Computed values

We ran r²SCAN on SrRh2Al3 [Cmcm] (remark: metallic, and in good metals electrons carry most of the heat) and found that its B/G is 2.18, its longitudinal wave speed cL is 5.43 km/s, its shear sound velocity is 2.90 km/s, its mean sound speed is 3.24 km/s, its θ_Debye is 362 K and its minimal lattice thermal conductivity (k_min) is 0.88 W/(m K).

We ran r²SCAN + spin-orbit coupling on barium triselenide [No. 7] and found that its VB spin splitting is 0.00 meV, its spin-splitting parameter α of the valence band is 0.06 eV Å, its conduction-band spin splitting is 5 meV and its spin-splitting parameter α of the conduction band is 0.26 eV Å.

When Au₅Ni [No. 123] (lattice fixed to that of Pt₅Ni) is calculated with GGA-PBEsol, the lowest optical phonon frequency at Γ (imaginary shown as negative) is 58.17 cm⁻¹.

When TaSn₃Se₈ [No. 10] is calculated with r²SCAN+D3(BJ), the E_form is -0.54 eV atom⁻¹.

We ran r²SCAN on LuScO3 [P63cm] (at 300 K) and found that its 3rd-order/2nd-order force ratio in percent for thermal displacements with classical statistics is 15, its % of heat-carrying phonon scattering from 4ph processes is 5 and its tunnelling contribution as a percentage of thermal conductivity is 7.

When K2BaO2 [R-3m] is calculated with r²SCAN+D4, the elastic shear modulus is 7 GPa and the Young's modulus E is 19 GPa.

When ordered NbS₀.₅Se₁.₅ [No. 156] is calculated with GFN1-xTB (tight binding), the calculated Eg is 0.00 eV.

When Na₂ScPuTe₄ [No. 10] is calculated with r²SCAN+rVV10, the CBM effective mass is 8.70 mₑ.

When the (V_Ca–Hᵢ) defect complex in fluorite calcium fluoride is calculated with HSE, the Eb for Fermi energy at mid-gap (positive = bound) is 2.17 eV.

When BaBiO3 [R3] is calculated with RS-DDH, the calculated Eg is 3.42 eV.

We ran r²SCAN+U on Ni₅O₈ [No. 166] and found that its maximum on-site magnetic moment is 1.67 Bohr magnetons, its net magnetization is 0.00 T and its FM stabilisation energy against the most favourable competing order is -106 meV per magnetic atom.

We ran r²SCAN+rVV10 on Na₂MoO₂F₄·H₂O [No. 19] and found that its average volume per atom is 11.7 Å³ per atom. Experiment gives it a volume of 12.48 Å³/atom (173 K, diffraction).